Calculated properties

* RbTiSe2(001) surface (C2/c, #15), 5.5 Å film: HSE06 calculated E_gap 1.78 eV
* TlPuO(AsO4) (C2/c, #15): HSE06 calculated E_gap 2.76 eV
* YLaPdCu (F-43m, #216), on the lattice of YScPdCu: r2SCAN calculated E_gap 0.00 eV
* SnP2S6 (R3, #146): r2SCAN calculated E_gap 1.57 eV; vs observed: band gap 2.3 eV (layered rhombohedral R3, single crystal, UV-Vis-NIR transmission)